DFT results

PBEsol run on Al5InTe3Se3, two-dimensional (2D) nanosheet, +1% biaxial strain in its plane finished: calculated band gap = 1.64 eV
PBEsol run on AlBPSb (P3m1), at 6 GPa finished: change in volume = -5.671 %
PBEsol run on BaCd3F8 (Pm-3m) finished: bulk modulus = 93 GPa
LDA run on rock-salt PbSe (Fm-3m) finished: calculated smallest direct gap = 0.156 eV [measured: smallest direct gap = 0.29 eV (rocksalt, 300 K)]
LDA run on rock-salt BaS (Fm-3m) finished: bulk modulus = 51 GPa [measured: bulk modulus = 39.42 GPa (powder)]
PBEsol, with HSE06's band energies run on BeICl (P4_2/nmc), carriers: holes finished: acoustic phonons' share of the holes' resistance, to the nearest 5% = 0.0 %, holes' density-of-states mass on HSE06's bands = 3.74 mₑ
r2SCAN run on Na3Sc3C2Cl4 (P-3m1) finished: formation energy = -1.58 eV per atom
HSE06 run on ScTiTaO6 (P2_1/c) finished: calculated least direct gap = 5.02 eV, calculated band gap with spin-orbit coupling = 5.00 eV
r2SCAN+rVV10 run on ScTe (Fm-3m) finished: density = 5.70 g/cm³, energy above competing phases = 76 meV/atom, cohesive energy = 4.65 eV/atom, states at Fermi level = 0.73 per eV per atom [measured: ScTe (hexagonal, P63/mmc): density = 5.65 g/cm³ (298 K)]
r2SCAN run on Ag2HgI3Cl (P1) finished: density = 5.48 g/cm³, energy above competing phases = 15 meV/atom, cohesive energy = 2.03 eV/atom
r2SCAN+rVV10 run on Si2B3O4S3 (C2/m) finished: net magnetic moment = 0.00 μB per atom
PBEsol on HSE06 bands + SOC run on antifluorite Na2Se (Fm-3m) finished: electron mobility at 300 K (mean over directions) = 103.9 cm²/(V s)
r2SCAN+U run on Fe2MoO4 (P4_122) finished: volume = 11.6 Å³ per atom
r2SCAN+rVV10 run on Pb(BF4)(PF6) (P1) finished: net magnetic moment = 0.00 μB per atom
r2SCAN run on InCl (Fm-3m) finished: density = 3.83 g/cm³, cohesive energy = 2.75 eV/atom [measured: InCl (P213): cohesive energy = 2.95 eV per atom; InCl (cubic, P213): density = 4.19 g/cm³ (298 K)]
PBE run on LaLuY2O6 (P3m1) finished: formation energy = -3.50 eV per atom